We ran r²SCAN + SOC on AgCr4InTe8 [F-43m] and found that its spin magnetisation is 0.36 T.
When Ba3PbBr8 [I4/mmm] is calculated with r²SCAN+rVV10, the electron density of states mass is 3.9 m_e, the effective density of conduction states at 300 K is 1.9e+20 per cm³, the distance to the next conduction band is 0.21 eV, the hole mass is 1.1 m_e, the hole density of states mass is 3.5 m_e and the effective density of valence states at 300 K is 1.6e+20 per cm³.
We ran HSE06 on AgSbOS [P21] and found that its theoretical band gap is 1.39 eV.
Experimentally, AlN (P63mc) has a volume of 10.43 Å³/atom (diffraction). We ran r2SCAN on AlN [R3m] and found that its volume is 10.4 Å³ per atom.
When electron transport in BiRhSe [P2_13] is calculated with r²SCAN + SOC (remark: The undoped crystal's own electrons and holes change the coefficient by 10 μV/K or more up to 10¹⁸ per cm³ at 300 K, up to 10²⁰ at 600 K and up to 10²⁰ at 900 K, and the second set's often at heavier doping and lower temperature too. Those values, of which some even have their sign reversed, hang on the gap, and on giving electrons and holes the same relaxation time. r2SCAN usually makes a gap too narrow. HSE06 gives these bands a gap of 0.54 eV), the highest power factor over relaxation time (300 K) is 23 ×10¹⁰ W/(m K² s), the highest power factor over relaxation time (600 K) is 61 ×10¹⁰ W/(m K² s) and the highest power factor over relaxation time (900 K) is 91 ×10¹⁰ W/(m K² s).
We ran r²SCAN+rVV10 on C13H20N2O5 [C2/c] and found that its mean Bader charge (C) is 0.51 e, its mean Bader charge (H) is 0.10 e, its mean Bader charge (O) is -1.22 e and its mean Bader charge (N) is -1.31 e.
We ran r2SCAN on IrNi2Zn4 [I4/mmm] and found that its unscreened plasma energy of free electrons is 4.95 eV, its least unscreened plasma energy over polarisations is 4.04 eV, its lowest plasmon is 13.50 eV, its plasmonic quality −ε1/ε2 at 633 nm is 0.16, its sunlight absorbed by an opaque piece is 41 % and its daylight through a 10 nm film is 27 %.
When Ag2O5Sc2Se2Sr3 [I4/mmm] is calculated with MACE-MPA-0 (machine-learned potential), the shear modulus (Hill average) is 41.46 GPa, the Young's modulus (Hill average) is 105.6 GPa, the elastic constant C11 is 147.1 GPa, the elastic constant C12 is 75.84 GPa, the elastic constant C13 is 45.61 GPa and the elastic constant C33 is 97.64 GPa.
We ran r2SCAN on Mn2Sb3 [R-3c] and found that its quadrupole coupling size (Sb) is 318 MHz and its highest NQR line (Sb) is 94.0 MHz.
We ran r²SCAN+rVV10 on GaSe2Zn [P4/nmm] and found that its volume is 22.2 Å³ per atom.
We ran r2SCAN on HfCoPdAl [F-43m] and found that its states at the Fermi level is 0.35 per eV per atom.
When Li5NBr2 [Immm] (+1.12% shear strain between [010] and [100]) is calculated with PET-OMat-S (machine-learned potential), the lowest optical phonon at the zone centre (negative if imaginary) is 78.83 cm⁻¹.
When electron transport in PdSe3Si [C2/m] is calculated with HSE06 + SOC, the Seebeck coefficient at 300 K (doping 1e+18 per cm³) is -464 μV/K, the Seebeck coefficient at 300 K (doping 1e+19 per cm³) is -270 μV/K, the Seebeck coefficient at 300 K (doping 1e+20 per cm³) is -108 μV/K and the Seebeck coefficient at 300 K (doping 1e+21 per cm³) is -37 μV/K.
When Ag2S4SrTi [I222] is calculated with r2SCAN, the elastic constant (C44) is 13.3 GPa, the elastic constant (C55) is 10.1 GPa and the elastic constant (C66) is 15.8 GPa.
We ran r2SCAN on AuCa2Ga3Pt4 [P-4m2] and found that its unscreened plasma energy of free electrons is 4.42 eV, its least unscreened plasma energy over polarisations is 4.22 eV, its lowest plasmon is 12.85 eV, its plasmonic quality −ε1/ε2 at 633 nm is 0.43, its sunlight absorbed by an opaque piece is 37 % and its daylight through a 10 nm film is 29 %.
When hexagonal boron nitride is calculated with derived from diffusion Monte Carlo on cohesion (with LDA's fixed nodes) and from the RPA on formation and cohesion (on r²SCAN's orbitals), the shortfall of the RPA's cohesive energy is 0.37 eV per atom.
We ran PET-OMat-S (machine-learned potential) on AlGaInN3 [P3m1] and found that its lowest optical phonon at the zone centre (negative if imaginary) is 92.13 cm⁻¹, its mean lattice thermal conductivity at 300 K is 71.12 W/(m K), its lattice thermal conductivity across the c axis at 300 K is 81.57 W/(m K), its lattice thermal conductivity along the c axis at 300 K is 50.24 W/(m K) and its mean lattice thermal conductivity at 300 K with a single isotope of each element is 75.13 W/(m K).
Experiment gives HfO2 (monoclinic, P21/c) a linear thermal expansion coefficient of 6.3 10⁻⁶/K (ceramic, mean value up to 1200 °C). When HfO2 [C2/m] is calculated with PBEsol (remark: doubtful: two programs disagree under PBEsol), the mean linear thermal expansion coefficient at 300 K is 0.809 10⁻⁶/K.
When Ba2Cu2Se6U [C2/m] is calculated with r²SCAN+rVV10, the volume is 27.8 Å³ per atom.
We ran r2SCAN on the chlorine–titanium complex (Cl_S–Ti_Mo) in molybdenite (molybdenum disulfide) [P6_3/mmc] and found that its transition level above valence band (0/-1) is 0.04 eV.
When MgN4WZn2 [I-42m] is calculated with r2SCAN, the volume is 12.4 Å³ per atom.
When Pt2SbTe [R3m] is calculated with r²SCAN+rVV10, the interband ε2 (0.5 eV) is 68, the interband ε2 (0.75 eV) is 47, the interband ε2 (1 eV) is 36, the interband ε2 (1.25 eV) is 31, the interband ε2 (1.5 eV) is 27 and the interband ε2 (2 eV) is 18.
When CoLa4Pd [C2/c] is calculated with r2SCAN, the mean Bader basin volume (La) is 28.7 Å³, the mean Bader basin volume (Co) is 22.5 Å³ and the mean Bader basin volume (Pd) is 34.5 Å³.
We ran MACE-MPA-0 (machine-learned potential) on B3InSb4 [P-4m2] (remark: doubtful: it relaxed to a cell whose proportions differ from the given one's by over 8%) and found that its shear modulus (Hill average) is 23.63 GPa, its Young's modulus (Hill average) is 64.68 GPa, its elastic constant C11 is 137.6 GPa, its elastic constant C12 is 52.07 GPa, its elastic constant C13 is 67.97 GPa and its elastic constant C33 is 94.82 GPa.